Computed values

## Pb3O4 [P42/mbc]
DFT (r2SCAN) results
volume: 18.8 Å³/atom
experiment: volume = 18.20 Å³/atom (293 K, diffraction)

## MgHg2Zn3S6 [P3m1]
DFT (LDA) results
volume: 21.1 Å³/atom

## NaAlSe2 [C2/m]
DFT-PBEsol results
volume: 30.4 Å³/atom
experiment: NaAlSe2 (C2/c): volume = 24.88 Å³/atom (diffraction)

## Ni4ZnN [C2/c]
DFT (r2SCAN) results
volume: 10.4 Å³/atom

## Y6SiS4 [Cmcm]
DFT (r2SCAN) results
volume: 22.7 Å³/atom

## normal spinel Mg2TiO4
r2SCAN+U+rVV10 results
volume: 10.5 Å³/atom

## MnPd7Sb2As2 [I4/mmm]
DFT (r2SCAN) results
volume: 18.9 Å³/atom

## M-fergusonite SmTaO4
DFT (r2SCAN) results
volume: 12.9 Å³/atom